Te
Ionization energy: 9.01 eV

Ge
Ionization energy: 7.90 eV

Ti
Ionization energy: 6.83 eV

Cu
Ionization energy: 7.73 eV

La
Ionization energy: 5.58 eV

Ac
Ionization energy: 5.38 eV